Calculated properties

According to r²SCAN, Fe2VO5 [No. 15] (transition: Néel) has an energy of disordered spins above the order of 75 meV per spin, a share of their size that disordered spins keep of 100 % and a change of pressure as the spins disorder of 0.5 GPa. According to PET-OMat-S (machine-learned potential), CaCo2N2 [No. 140] (remark: doubtful: the cell is unstable against strain in DFT) has an elastic constant C11 of 185.3 GPa, an elastic constant C12 of 400.6 GPa, an elastic constant C13 of 20.01 GPa, an elastic constant C33 of 87.26 GPa and an elastic constant C44 of 9.91 GPa. According to the RPA on formation and cohesion (on r²SCAN's orbitals), Li3P11 [No. 8] has a cohesive energy by the RPA of 3.25 eV per atom and a formation energy by the RPA of -0.32 eV per atom. According to r²SCAN+rVV10, the (010) surface of Rb2MnTe2 [Ibam] (ending in Rb over Te) has a tensile surface stress averaged over directions of 0.2 N/m. In the lab, ZrO2 (monoclinic, P21/c) shows a smallest direct gap of 5.3 eV (electron energy loss spectroscopy). According to r²SCAN, anatase-type ZrO2 has a calculated least direct gap of 4.70 eV. According to r²SCAN+rVV10, NpTe2Br2 [No. 12] has a field gradient Vzz (Br) of -8.82 ×10²¹ V/m², a field gradient's asymmetry (Br) of 0.93, a quadrupole coupling size (Br) of 65.8 MHz and a highest NQR line (Br) of 37.4 MHz. According to r²SCAN+rVV10, a (0001)-oriented surface of CaTiO3 [No. 148] has a surface energy of 1.19 J/m2. According to r²SCAN, Sc4Mg2Hf [No. 65] has a formation energy of 0.08 eV/atom. At the r²SCAN shifted to the HSE06 gap level, Ba2BiIrO6 [No. 2] shows a calculated onset above band gap of 0.08 eV, an onset of direct absorption at 10 per μm of 1.31 eV, a direct absorption at 589 nm of 17 per μm and an efficiency of an ideal solar cell 0.5 μm thick by direct absorption of 30.2 %. At the r²SCAN+rVV10 level, Sb4O5F2 [No. 14] shows a hole mass (at 17° from the normal to the bc plane) of 0.49 m_e, a hole mass (along b) of 0.89 m_e and a hole mass (at 17° from c) of 1.4 m_e. At the r²SCAN+SOC level, LiTl2ScCl6 [No. 225] shows a r2SCAN gap with the coupling of 4.15 eV. At the r²SCAN level, ThCrS3 [No. 62] (remark: not the ground state) shows a calculated band gap of 0.45 eV.